| Element | First ionization energy (eV) |
|---|---|
| rhenium | 7.83 |
| aluminum | 5.99 |
| cesium | 3.89 |
| nickel | 7.64 |
| sulfur | 10.36 |
| rhodium | 7.46 |